Calculated properties

We ran r2SCAN meta-GGA on HgZnCr2O8 in P-3m1, no. 164 and found that its energy above hull is 50 meV/atom, its cohesive energy is 4.14 eV/atom, its density is 5.07 g/cm³ and its formation energy with spin-orbit coupling is -1.495 eV/atom.
We ran r2SCAN+rVV10 on an AlSb(110)/RbLaS2(10-14) junction and found that its work of separation is 0.529 J/m², its shortest distance across is 2.32 Å and its interface dipole is 1.92 eV.
We ran r2SCAN+rVV10 on NpI2Cl3 in Imm2, no. 44 and found that its mean electron effective mass is 10.00 electron masses.
When magnesium orthotellurate (Mg3TeO6) in R-3, no. 148 (temperature: 600 K) is calculated with r2SCAN meta-GGA, the lattice thermal conductivity within one 100 nm grain (a) is 3.5 W/(m K), the lattice thermal conductivity within one 100 nm grain (b) is 3.5 W/(m K) and the lattice thermal conductivity within one 100 nm grain (c) is 3.4 W/(m K).
When the (20-1) facet of Mn3Pd7 in C2/m, no. 12 is calculated with r2SCAN+rVV10, the surface energy is 2.12 J/m².
When NbWIr2 in Pmmm, no. 47 is calculated with r2SCAN meta-GGA, the colour CIELAB (L*) is 80, the colour CIELAB (a*) is -4, the colour CIELAB (b*) is -1 and the colour CIELAB (C*) is 4.
We ran r2SCAN meta-GGA on Pb on Bi's site in CaBi2O4 in C2/c and found that its room-temperature width of the acceptor's emission band is 0.54 eV.
We ran r2SCAN meta-GGA on the neutral Vac(Ca) defect in CaB2SnO6 in R-3, no. 148 (40-atom cell, μ_i = μ_i(pure element)) and found that its formation energy is 11.91 eV.
We ran HSE06 hybrid DFT on CoSiN2 in P63/mmc and found that its lowest optical phonon at the zone centre (negative if imaginary) is 90.85 cm⁻¹.
When the (100) facet of WCo3 in Pmmn, no. 59 (4.0 Å thick film) is calculated with PBEsol+DMFT, the largest lasting moment of a d shell in the paramagnet is 0.467 μB, the largest instantaneous moment of a d shell is 1.529 μB and the mass enhancement of the quasiparticles is 1.763.
When ML PtS2 in contact with NbS2 is calculated with r2SCAN+rVV10, the unrelaxed work of separation is 0.280 J/m², the spacing is 3.23 Å, the work function of the contact is 6.31 eV and the change of vacuum level on adding the sheet is -0.240 eV.
When Sc(OH)Br2·5H2O in P-1, no. 2 is calculated with r2SCAN+rVV10, the field gradient Vzz (Sc) is 3.34 ×10²¹ V/m², the field gradient's asymmetry (Sc) is 0.36, the quadrupole coupling size (Sc) is 17.8 MHz and the highest NQR line (Sc) is 3.76 MHz.
We ran DFT-LDA on WC-type molybdenum monophosphide (+1% biaxial strain parallel to (11-20)) and found that its density of states within about 0.2 eV of the Fermi level is 0.412 states/eV per atom and its mean Fermi velocity is 5.965 10⁵ m/s.
When thallium indium sulfide-III (temperature: 300) is calculated with Boltzmann equation in r2SCAN, the mean lattice thermal conductivity at 300 K by the Boltzmann equation in r2SCAN is 1.25 W/(m K), the lattice thermal conductivity in its worst direction at 300 K by the Boltzmann equation in r2SCAN is 0.93 W/(m K), the ratio of the best direction's lattice thermal conductivity to the worst's at 300 K by the Boltzmann equation in r2SCAN is 1.53, the mean width of the phonons, as a share of their frequency, at 300 K by the Boltzmann equation in r2SCAN is 6.82 % and the share of the lattice thermal conductivity that is tunnelling between modes at 300 K by the Boltzmann equation in r2SCAN is 12.43 %.
We ran r2SCAN+rVV10 on Mg2Ga2Se3S2 in P-3m1, no. 164 (temperature: 300 K) and found that its frequency below which heat is carried in 100 nm grains (50%) is 76 cm-1 and its frequency below which heat is carried in 100 nm grains (90%) is 122 cm-1.
When PrGeSi in Imma is calculated with r2SCAN meta-GGA, the colour CIELAB (L*) is 81, the colour CIELAB (a*) is 1, the colour CIELAB (b*) is 4 and the colour CIELAB (C*) is 4.
When ZrNi4Sn in F-43m, no. 216 is calculated with r2SCAN meta-GGA, the wavelength (dip in reflectance) is 670 nm and the reflectance (dip in reflectance) is 57 %.
When germanium-silicon-tellurium glass (43 at.% Ge, 27 at.% Si and 30 at.% Te) is calculated with r2SCAN with HSE06's shift (remark: a learned potential made the glass), the refractive index at 1550 nm is 4.251.
When Ra2HgF6 in Immm, no. 71 is calculated with r2SCAN meta-GGA, the mean electron effective mass is 0.69 electron masses.
When Ni2Al5 in C2/c, no. 15 is calculated with r2SCAN meta-GGA (remark: metallic, and in good metals electrons carry most of the heat), the bulk over shear modulus is 2.09, the longitudinal sound speed is 6.80 km/s, the transverse sound speed is 3.68 km/s, the mean sound speed is 4.10 km/s, the Debye temperature is 505 K and the minimum lattice thermal conductivity is 1.3 W/(m K).
When BaTcF6 in R-3, no. 148 is calculated with r2SCAN + spin-orbit coupling, the spin magnetisation is 0.30 T.
We ran r2SCAN meta-GGA on Ca2YGa4 in Immm, no. 71 and found that its mean Bader charge (Ca) is 1.35 e, its mean Bader charge (Y) is 1.67 e and its mean Bader charge (Ga) is -1.09 e.
When tellurium(VI) oxide (TeO3) in Pna21, no. 33 is calculated with HSE06 hybrid DFT, the calculated band gap is 2.69 eV. As measured, TeO3 (R-3c) has an optical gap of 3.1 eV (at an unstated temperature, by diffuse reflectance).
We ran DFT (PBEsol) on Mn2Mo3Pt2Ni3 in P4/mmm, no. 123 (fixed Mn2Fe3Pt2Ni3 cell) and found that its density of states within about 0.2 eV of the Fermi level is 1.013 states/eV per atom, its spin polarisation near the Fermi level is -8.30 %, its shear modulus (Hill average) is 127.4 GPa, its Young's modulus (Hill average) is 333.2 GPa, its elastic constant C11 is 434.4 GPa and its elastic constant C12 is 130.2 GPa.